Computed values

[DFT-r2SCAN] Cu6TaVS8 (P-4m2): frequency of the highest phonon mode = 460 cm-1, ω_LO,max at Γ = 459 cm-1, phonon band center = 221 cm-1, Debye characteristic temperature from the first moment of the phonon spectrum = 423 K, largest frequency gap in the phonon band structure = 89 cm-1, vibrational zero-point energy = 41.0 meV atom⁻¹
[DFT-HSE06] Ga3AlO6 (R-3): calculated bandgap energy = 4.83 eV [experiment: Al0.5Ga1.5O3 (alloy, monoclinic beta, C2/m): band gap 5.15 eV (film, XPS energy loss onset)]
[r2SCAN+rVV10 with HSE06 band edges] cadmium telluride (110) (F-43m) with a magnesium hydride (110) (P42/mnm) overlayer: hole barrier from the film into the substrate = -2.01 eV, electron barrier from the substrate into the film = 1.58 eV
[DFT-HSE06] Ac3Re2O10 (C2/m): maximum absolute site-projected moment within Re spheres = 0.17 Bohr magnetons
[DFT-r2SCAN] HfTiInAl (P4mm): a-axis lattice constant = 2.973 Å, unit-cell edge length c = 8.482 Å, density = 8.153 g/cm3, average nearest-neighbour interatomic distance = 2.880 Å
[r2SCAN+rVV10] P6/mmm YSi2(10-10) on P42/mnm GeO2(100) (remark: this method failed a lab check: work of separation): work of separation per unit area = 2.49 J/m^2
[r2SCAN+rVV10] C7H5N (Pc): m*_h,b = 10 m0, m_h* (2° from a*) = 11 m0, effective mass of holes at 2° to the c-axis = 20 m0
[r2SCAN+rVV10] indium tantalate (010) (wolframite type) with an iridium(001) overlayer (remark: this method failed a lab check: a work of adhesion's change between two substrates): interface separation energy = 1.82 J/m^2, min(W_sep, 2γ_metal) = 1.82 J/m^2, contact angle (CA) = 119 °
[HSE06 + SOC] Pt3Bi2Se2 (I213): Seebeck coefficient S of the undoped material at 300 K = -7 μV/K, Seebeck coefficient S of the undoped material at 600 K = -10 μV/K, Seebeck coefficient S of the undoped material at 900 K = -11 μV/K
[r2SCAN+rVV10] Bi2Sn2Te2S3 (P-3m1): electric field gradient V_zz at Te = 1.79 ×10²¹ V/m², asymmetry parameter of the electric field gradient at Te = 0.00
[r2SCAN+rVV10] Si2S3 (R-3m): lowest zone-center optical phonon frequency (negative if imaginary) = 112.7 cm-1
[DFT-r2SCAN] Y3MgPd3 (Cmcm): bulk resistivity times mean free path along the axis where the product is largest = 41.1 ×10⁻¹⁶ Ω m²
[r2SCAN with HSE06 band edges] Ca5ZnO6 (C2/m), Ca on the Zn site, in the growth limit that most favours this defect (remark: further charges may be stable; Its formation energy is below zero at every Fermi level, so either the crystal takes up this defect in bulk, or a competing phase that would limit it isn't listed): defect formation energy at the valence band maximum (q = 0) = -0.54 eV
[DFT-r2SCAN] Mn2Co2NiRhAl2 (P-4m2): elastic shear modulus = 103 GPa, Young modulus = 259 GPa, Poisson's ratio (μ) = 0.26, density = 7.56 g/cm3, modulus of hydrostatic compression = 181 GPa, elastic anisotropy index Aᵁ = 0.91
[BEEF-vdW] 2H-niobium disulphide, substitutional Bi impurity at the S site, 1 out of 16: substitution energy = 1.85 eV
[r2SCAN + SOC] ReP3 (Pnma), electrons (remark: The undoped crystal's own electrons and holes change the coefficient by 10 μV/K or more up to 10¹⁹ per cm³ at 300 K, up to 10²⁰ at 600 K and up to 10²⁰ at 900 K, and the second set's often at heavier doping and lower temperature too. Those values hang on the gap, and on giving electrons and holes the same relaxation time. r2SCAN usually makes a gap too narrow): Seebeck coefficient S at T = 600 K and doping concentration 1e+18 cm⁻³ = -43 μV/K, Seebeck coefficient S at T = 600 K and doping concentration 1e+19 cm⁻³ = -103 μV/K, Seebeck coefficient S at T = 600 K and doping concentration 1e+20 cm⁻³ = -270 μV/K, Seebeck coefficient S at T = 600 K and doping concentration 1e+21 cm⁻³ = -146 μV/K
[HSE12s] TaTi5C4 (P3m1): calculated bandgap energy = 0.00 eV
[r2SCAN+rVV10] bismuth telluride (0001) (R-3m) with an YMg(110) (Pm-3m) overlayer: shortest film–substrate distance = 2.72 Å
[DFT-r2SCAN] Sc3Ru3GeAs2 (P-62m): NN Ru–Ge separation = 2.48 Å, NN Ru–As separation = 2.59 Å, NN Sc–Ge separation = 2.75 Å
[DFT-r2SCAN] Sr2PdIrO6 (C2/m), (100)-oriented surface, terminated by Sr over O (remark: The ionisation energy lies outside the usual range, so it may be wrong): isotropic surface stress f (tensile positive) = -1.0 N/m
[r2SCAN+rVV10] ruthenium diphosphide (010) (Pnnm) with a FeCo(110) (Pm-3m) overlayer (remark: this method failed a lab check: work of separation): work of separation per unit area = 3.23 J/m^2
[DFT-r2SCAN] YNi6Si4 (P-6m2), (10-10)-oriented surface, terminated by Y over Ni: WF = 2.70 eV
[DFT-HSE06] InAl2P3 (Cc), (101) surface, ending in P over InAl2P, from the bulk band edges: E_vac − E_CBM = 3.68 eV
[DFT-r2SCAN] X2-lutetium oxyorthosilicate (C2/c), at 600 kelvin: lattice contribution to the thermal conductivity parallel to a = 2.1 W/mK, b-axis lattice thermal conductivity = 2.0 W/mK, c-axis lattice thermal conductivity = 1.9 W/mK
[HSE06 + SOC] Zn0.25Cd0.75Te/Hg0.6875Cd0.3125Te heterojunction (substrate: MgTe(001)): electron barrier from the first layer into the second layer = -0.897 eV, hole barrier from the first layer into the second layer = -0.360 eV, calculated energy gap of the first layer = 1.35 eV, calculated energy gap of the second layer = 0.0917 eV
[DFT-r2SCAN] MnFe3Al4 (P4/mmm), (001) surface: E_surf = 2.32 J/m^2
[DFT-r2SCAN] La2PdPt (P21/m): average Bader volume of La = 22.6 Å³, average Bader volume of Pd = 26.9 Å³, average Bader volume of Pt = 29.7 Å³
[DFT-r2SCAN] zinc-blende cadmium telluride (F-43m), missing Cd atom neighboring a substitutional F impurity at the Te site: E_bind (energy cost of separating the pair) for F_Te⁺¹ + v_Cd⁰ -> (F_Te–v_Cd)⁺¹ = 0.68 eV, E_bind (energy cost of separating the pair) for F_Te⁺¹ + v_Cd⁻² -> (F_Te–v_Cd)⁻¹ = 1.09 eV
[PBEsol+D3] Cd2PbS2Te (P3m1) (remark: without LO-TO splitting): highest phonon wavenumber at q = 0 (without LO–TO splitting) = 291 cm-1
[DFT-r2SCAN] CaScMg2Au4 (R-3m): bulk resistivity times mean free path along the axis where the product is largest = 14.8 ×10⁻¹⁶ Ω m²
[DFT-r2SCAN] Tb3CuSnS7 (P63), at 300 kelvin: third-order force as a percentage of the second-order force for classical thermal displacements = 19, Γ_4ph as a percentage of Γ_total for heat-carrying phonons = 10, 100 × κ_C/(κ_P + κ_C) = 15
[a search for surface states (r2SCAN)] ZnInGaP4H4 (I-4): calculated energy depth to which empty surface states extend into the bandgap = 0.00 eV, calculated extension of filled surface states into the gap from the valence band edge = 0.08 eV, calculated portion of the bandgap spanned by surface states = 0.08 eV